Simulation summary

formula; space group; case; functional; remark; result; expt.
IrPd; Pmmn; -; r²SCAN; -; "interband ε2 (3 eV) 13; interband ε2 (5 eV) 4.8"; -
K2CdThTe2S2; P2/m; -; GGA-PBEsol; -; "hole mass (harmonic mean over directions) 0.416 m_e; shear modulus (Hill average) 13.61 GPa; Young's modulus (Hill average) 35.53 GPa; highest zone-centre vibration of the computed cell 248.8 cm⁻¹; Poisson's ratio (Hill average) 0.305; longitudinal speed of sound in a polycrystal 3.134 km/s"; -
hexagonal HfTi6Sn4; P-6m2, no. 187; -; r²SCAN; -; energy of formation -0.26 eV/atom; -
triclinic USe2Br2; P-1, no. 2; -; r2SCAN+rVV10; -; "electron mass (at 6° from a) 16 m_e; electron mass (at 15° from the normal to the ab plane) 41 m_e"; -
triclinic Sr13Pt2; P-1, no. 2; -; r²SCAN; -; "elastic constant (C24) -0.9 GPa; elastic constant (C25) -1.4 GPa; elastic constant (C26) -2.9 GPa; elastic constant (C34) -0.2 GPa; elastic constant (C35) 2.2 GPa; elastic constant (C36) 1.1 GPa"; -
kermesite (Sb2OS2); P-1; Te on Sb's site, site 2i at 0.04 0.67 0.13, in the growth that favours it most; r2SCAN+rVV10 with HSE06 band edges; further charges may be stable; formation energy with Fermi level in mid gap 0.63 eV; -
2H-CuInO2; -; -; r2SCAN+U; -; "highest vibration at Γ, without the longitudinal shift 721 cm⁻¹; share of the strongest infrared line in the strength of all 62 %; strength of the strongest infrared line 1086 km/mol per formula unit; strength per volume of all the infrared lines 31.99 km/mol per Å³; frequency of the strongest infrared line 377 cm⁻¹"; CuInO2 (3-layer polytype, R-3m): highest zone-centre phonon 678 cm⁻¹ (powder, Raman)
tetragonal Mg2AgIn; P4/mmm, no. 123; spin-orbit: if heavy; r²SCAN; -; resistivity at 300 K of a square wire 8 nm wide in r2SCAN, with any correction for spin-orbit coupling 13.8 μΩ cm; -
chalcopyrite CuAlS2; I-42d; -; r²SCAN; -; "Frohlich mass (hole) 1.3 m_e; Frohlich mass (electron) 0.38 m_e"; -
tetragonal MgAg4Zn5; P4/mmm, no. 123; -; r²SCAN; -; "plasma frequency 7.73 eV; rms Fermi velocity 12.5 ×10⁵ m/s; resistivity times mean free path 10.7 ×10⁻¹⁶ Ω m²; lowest plasma frequency 7.56 eV; highest plasma frequency 7.81 eV; resistivity times mean free path along best axis 10.4 ×10⁻¹⁶ Ω m²"; -
tetragonal In2Se5; I4/m, no. 87; at 600 kelvin; r2SCAN+rVV10; -; "frequency below which heat is carried in 100 nm grains (50%) 36 cm-1; frequency below which heat is carried in 100 nm grains (90%) 94 cm-1"; -
K2NiF4-type SrLaCoO4; I4mm, no. 107; at 600 kelvin; r2SCAN+U; -; "frequency below which heat is carried (50%) 69 cm-1; frequency below which heat is carried (90%) 282 cm-1"; -
tetragonal Cd12Ge17B8O58; P-4, no. 81; -; BLYP; -; "lattice constant a 15.331 Å; lattice constant c 4.820 Å"; a = 14.928, c = 4.697 Å (293 K, diffraction)
Sc2Zr2Co2In5; P2/m; -; r²SCAN; -; resistivity times mean free path along worst axis 32.8 ×10⁻¹⁶ Ω m²; -
hexagonal Fe2Mo(10-10) surface; P63/mmc, no. 194; film 4.0 angstroms in thickness; HSE; doubtful: it includes the strain energy of another functional's geometry; surface energy 2.34 J/m2; -
tetragonal Mg2ZrPd; P4/mmm, no. 123; -; SevenNet-0 (machine-learned potential); doubtful: it relaxed to a cell whose proportions differ from the given one's by over 8%; lowest optical phonon at the zone centre (negative if imaginary) 100.1 cm⁻¹; -
tetragonal AgIn3P2Te2; P-4m2, no. 115; Ge-for-P substitution, 12.5% Ge-doped; HSE; -; calculated gap between filled and empty levels 0.000 eV; -
Mg2BN2Br; C2/c; electrons; r2SCAN + spin-orbit coupling; -; "Seebeck coefficient at 600 K (doping 1e+18 per cm³) -449 μV/K; Seebeck coefficient at 600 K (doping 1e+19 per cm³) -256 μV/K; Seebeck coefficient at 600 K (doping 1e+20 per cm³) -95 μV/K"; -
HfZrO4; Pc; Al on Zr's site next to Al on Zr's site, an ordered alloy; HSE; the host may rearrange around Al_Zr–Al_Zr(0); binding energy (positive if they attract) (Al_Zr(0) + Al_Zr(0) → Al_Zr–Al_Zr(0)) 1.40 eV; -
hexagonal Ti3CuAl3Ge2; P-62m, no. 189; -; r²SCAN; -; states at the Fermi level 0.34 per eV per atom; -
monoclinic Li2ZrF6; C2/c, no. 15; -; r²SCAN; -; "energy above hull 37 meV/atom; cohesive energy 5.22 eV/atom; density 3.98 g/cm³"; -
RbInBr6; P1; -; r²SCAN; without LO-TO splitting; top optical phonon 239 cm-1; -
monoclinic Nb2PtSe4S2; C2/m, no. 12; -; r2SCAN+rVV10; -; "permittivity at 633 nm (ε1) 12; permittivity at 633 nm (ε2) 6.9"; -
rhombohedral CsMgH3; R-3m, no. 166; electron carriers; HSE06 + spin-orbit coupling; -; "highest power factor over relaxation time (300 K) 2.5 ×10¹⁰ W/(m K² s); highest power factor over relaxation time (600 K) 7.0 ×10¹⁰ W/(m K² s); highest power factor over relaxation time (900 K) 12 ×10¹⁰ W/(m K² s)"; -
Al2W3O12; Pbcn; -; optB86b-vdW; -; "lattice constant a 12.590 Å; lattice constant b 9.108 Å; lattice constant c 9.182 Å"; -
orthorhombic BaSn; Cmcm, no. 63; -; r²SCAN; -; energy of formation -0.85 eV/atom; -
trigonal CsScMo2O8; P-3m1, no. 164; -; GW (G0W0 from r2SCAN); -; "calculated least direct gap 6.42 eV; quasiparticle weight at valence top 0.75; quasiparticle weight at conduction bottom 0.79; calculated band gap with spin-orbit coupling 6.40 eV; calculated least direct gap with spin-orbit coupling 6.41 eV"; -
tetragonal RbCuF3; I4/mcm, no. 140; -; HSE; -; "shear modulus (Hill average) 22.91 GPa; Young's modulus (Hill average) 56.50 GPa; elastic constant C11 51.68 GPa; elastic constant C12 10.96 GPa; elastic constant C13 24.02 GPa; elastic constant C33 136.0 GPa"; -
trigonal ScInSnF6; P3, no. 143; two-dimensional structure, number of layers: 1; vdW-DF-C09; -; cleavage energy 0.64 J/m2; -
monoclinic Sr3LaCo2O8; Cm, no. 8; -; r2SCAN+U; -; "electrons per atom (filled shells, La 5d) 1.2; band centre from the valence band top (filled shells, La 5d) -2.59 eV; electrons per atom (filled shells, La 4f) 0.2; band centre from the valence band top (filled shells, La 4f) -1.80 eV; electrons per atom (filled shells, Co 3d) 6.8; band centre from the valence band top (filled shells, Co 3d) -4.42 eV"; -
orthorhombic Hf6Zn5Ga; Immm, no. 71; -; r²SCAN; -; "electrons per atom (filled shells, Hf 5d) 3.5; band centre from the Fermi level (filled shells, Hf 5d) -2.32 eV; electrons per atom (filled shells, Zn 3d) 9.9; band centre from the Fermi level (filled shells, Zn 3d) -7.76 eV; electrons per atom (filled shells, Ga 4s) 1.1; band centre from the Fermi level (filled shells, Ga 4s) -7.43 eV"; -
Rh2Pt6Zn; P42/mnm; -; r²SCAN; -; states at the Fermi level 1.02 per eV per atom; -